{"compound": "Bi2OS2", "space_group": "P4/nmm", "system": "-0.75% biaxial strain in the (001) plane", "method": "HSE06+D3", "calculated Eg^dir [eV]": 1.324, "strain-induced change in total energy [meV per atom]": 1.795, "average of the two in-plane principal stresses (tension taken as positive) [GPa]": -1.529, "measured": "unstrained Bi2OS2 (tetragonal layered, CeOBiS2 type, P4/nmm): band gap 0.99 eV (powder, diffuse reflectance)"}
{"compound": "rhombohedral PSe3Te4Y8", "space_group": "No. 166", "method": "r2SCAN+rVV10", "Y 4d electron count per atom (filled states)": 2.2, "P 3p electron count per atom (filled states)": 3.9, "phosphorus 3p band centre (filled states only, Fermi level at zero) [eV]": -3.72, "Te 5s electron count per atom (filled states)": 1.6, "tellurium 5s band centre (filled states only, Fermi level at zero) [eV]": -12.61, "Te 5p electron count per atom (filled states)": 4.6}
{"compound": "UVO5", "space_group": "Pbcm", "method": "r2SCAN+U", "magnitude of the spin contribution to the uranium magnetic moment in the presence of SOC [μ_B]": 0.80}
{"compound": "monoclinic CaCl6CsTi", "space_group": "No. 5", "method": "r2SCAN+U+rVV10 shifted to the HSE06 gap", "absorption threshold for vertical transitions at α = 1 μm⁻¹ [eV]": 4.75, "calculated excess of the optical onset over the energy gap [eV]": 1.96, "absorption threshold for vertical transitions at α = 10 μm⁻¹ [eV]": 4.84, "direct absorption coefficient at 589 nm [per μm]": 0.00, "limiting efficiency of a 0.5-micrometre-thick solar cell based on the direct absorption spectrum [%]": 1.0}
{"compound": "monoclinic As4NiRu", "space_group": "No. 10", "method": "r2SCAN", "Ru local moment [μ_B]": 0.30}
{"compound": "orthorhombic B3N2P", "space_group": "No. 21", "method": "mTASK", "electron effective mass [mₑ]": 0.32}
{"compound": "rhombohedral O12Os3Rb2Y", "space_group": "No. 166", "method": "r2SCAN", "Os local moment [μ_B]": 0.21}
{"compound": "Cu3MnS4", "space_group": "I-42m", "method": "r2SCAN + SOC", "μ₀M_spin [T]": 0.16}
{"compound": "rhombohedral NiO6Sc2Si", "space_group": "No. 148", "method": "PBEsol", "GH [GPa]": 75.93, "VRH-averaged elastic modulus E [GPa]": 197.5, "C11 [GPa]": 334.0, "C12 [GPa]": 171.0, "C13 [GPa]": 86.51, "C33 [GPa]": 208.2}
{"compound": "tetragonal Ag3Ba2GaGe4", "space_group": "No. 115", "method": "r2SCAN", "density of electronic states at εF [per eV per atom]": 0.42}
{"compound": "triclinic C3H4KN3OS3 (101)", "space_group": "No. 2", "system": "KH termination above 2 O, S, H and KC6H6N5S2, from the bulk band edges", "method": "HSE06", "E_vac − E_CBM [eV]": 2.90}
{"compound": "rhombohedral Ga2SeTe", "space_group": "No. 166", "method": "PBEsol", "average volume per atom [Å³ per atom]": 22.2}
{"compound": "Ca2CrRe2O12", "space_group": "P21", "method": "DD-r2SCANH with spin-orbit coupling", "calculated bandgap [eV]": 5.66}
{"compound": "triclinic B2Fe2Y", "space_group": "No. 2", "method": "r2SCAN", "incompressibility [GPa]": 121}
{"compound": "cubic MgRu2V", "space_group": "No. 225", "system": "at 10 gigapascals", "method": "HSE06", "DOS within ~0.2 eV of EF [states/eV per atom]": 0.621, "mean Fermi speed [10⁵ m/s]": 4.659}
{"compound": "monoclinic La16O72Si23Sn", "space_group": "No. 8", "method": "r2SCAN", "density ρ [g/cm3]": 4.22, "energy above the lowest-energy combination of other phases [meV per atom]": 57, "cohesive energy (E_coh) [eV/atom]": 6.68}